DFT results

orthorhombic Ba$_3$Pt$_2$Zn$_2$ [Immm] by DFT (r2SCAN) => closest Pt–Zn contact distance 2.58 Å, closest Ba–Zn contact distance 3.31 Å
Ca2MnTaO6 [P21/m], at 600 K by r2SCAN+U => cutoff frequency for 50% of the phonon heat transport in 100 nm grains 83 cm⁻¹, cutoff frequency for 90% of the phonon heat transport in 100 nm grains 397 cm⁻¹
cubic Rb$_3$Pb$_4$F$_{12}$ [Im$\bar{3}$] by DFT (r2SCAN) => L* value 21, color coordinate a* -2, color parameter b* -10, chroma (C*$_{ab}$) 10
Ni2Al [Cmc21] by r2SCAN+rVV10 => formation energy -0.30 eV atom⁻¹
tetragonal Zr$_4$Fe$_3$Ru [P4/mmm] by DFT (r2SCAN) => G-modulus 66.1 GPa, Young modulus 172 GPa, Poisson ratio 0.30, density ρ 7.98 g/cm³, inverse volume compressibility 144 GPa, universal elastic anisotropy (A$_U$) 0.91
orthorhombic Al$_3$GaSb$_2$Bi$_2$ [Fmm2] by DFT (PBEsol) => polycrystalline shear wave velocity 2.157 km s⁻¹, Debye temperature from elastic constants 228.9 K
monoclinic Hf$_2$Mn$_4$Al$_3$C$_3$ [C2/c] by DFT (r2SCAN) => free-carrier plasma frequency 2.12 eV, root-mean-square Fermi velocity 2.37 ×10⁵ m/s, product of resistivity and mean free path 27.9 ×10⁻¹⁶ Ω m², minimum plasma frequency 1.88 eV, maximum plasma energy ħω_p 2.44 eV, figure of merit ρλ along the optimal transport axis 21.7 ×10⁻¹⁶ Ω m²
hexagonal Ca$_6$Sn$_2$Ge [P$\bar{6}$2m] by DFT (r2SCAN) => energy above the convex hull 34 meV atom⁻¹, cohesive energy 3.26 eV atom⁻¹, density ρ 3.30 g/cm³, formation energy per atom including spin-orbit coupling -0.719 eV atom⁻¹
Ta3O7F [Cmmm], holes by HSE06 + SOC => maximum S²σ/τ at 300 K 16 ×10¹⁰ W/(m K² s), maximum S²σ/τ at 600 K 30 ×10¹⁰ W/(m K² s), maximum S²σ/τ at 900 K 44 ×10¹⁰ W/(m K² s)
BaZnO2 [P3121] by HSEsol => mean atomic volume 16.3 Å^3/atom [measured: volume = 16.84 Å³/atom (diffraction)]
melt-quenched amorphous indium tin gallium tungsten oxide (Sn/(In+Sn+Ga+W) = 0.23, Ga/(In+Sn+Ga+W) = 0.19, W/(In+Sn+Ga+W) = 0.17) by r2SCAN+rVV10 (remark: a learned potential made the glass) => harmonic phonon specific heat at 100 K 0.161 J g⁻¹ K⁻¹, harmonic phonon specific heat at 150 K 0.234 J g⁻¹ K⁻¹, harmonic phonon specific heat at 200 K 0.291 J g⁻¹ K⁻¹, harmonic phonon specific heat at 250 K 0.333 J g⁻¹ K⁻¹, harmonic phonon specific heat at 300 K 0.364 J g⁻¹ K⁻¹, harmonic phonon specific heat at 400 K 0.405 J g⁻¹ K⁻¹
In3Ga2P3As2 [Imm2], +1% biaxial strain in the (001) plane by hybrid DFT (HSE06) => maximum distance from In to its first-shell neighbors 2.617 Å, lattice strain perpendicular to the (001) planes -0.977 %